Sc2Au2Pb [P4/mbm] by r2SCAN meta-GGA -> bulk modulus B 97 GPa
AlB6V2 [P6/mmm] by r2SCAN meta-GGA -> bulk modulus B 264 GPa
S8V7 [P-3m1], ISPIN = 1 by DFT (PBE) -> bulk modulus B 142 GPa
Ga2IrPtY [P4/nmm], ISPIN = 1 by DFT (PBE) -> bulk modulus B 135 GPa
LuAuSi [P-6m2] by r2SCAN meta-GGA -> bulk modulus B 95 GPa
Al3Rh [P-6m2] by DFT (PBEsol) -> bulk modulus B 111 GPa
CdAs2O6 [C2/m] by r²SCAN+rVV10 -> bulk modulus B 61 GPa
Te4TiTl4 [P2_1/c] by r²SCAN+rVV10 -> bulk modulus B 20 GPa
HfIr3 [Pm-3m] by DFT-LDA -> bulk modulus B 326 GPa; vs measured: bulk modulus 297.9 GPa (sound velocity)
MgO [Fm-3m] by DFT-LDA -> bulk modulus B 172 GPa; vs measured: bulk modulus 163 GPa (periclase)
B10Er3Mo2 [P2/m] by DFT (PBE) -> bulk modulus B 204 GPa
IrPt3 [Pm-3m] by PET-OMAD-S (machine-learned potential) -> bulk modulus B 295 GPa
B2 HgLi by DFT (PBEsol) -> bulk modulus B 39 GPa
BaN8P4Sr [Imm2] by r2SCAN meta-GGA -> bulk modulus B 141 GPa
YThN2 [I41/amd] by r2SCAN meta-GGA -> bulk modulus B 175 GPa
L12 Al3Sc by DFT (PBEsol) -> bulk modulus B 92 GPa; vs measured: bulk modulus 91.5 GPa (L12 ordered cubic, 298 K)